Measured properties

[lab-measured] RbAuI4O12 (C2, 36 atoms per cell, 293 K, diffraction): unit-cell volume = 588.2 Å³, or 16.34 Å³ per atom
[lab-measured] CuO2 (Fmmm, Z = 4, diffraction): unit-cell volume = 227.2 Å³, or 18.93 Å³ per atom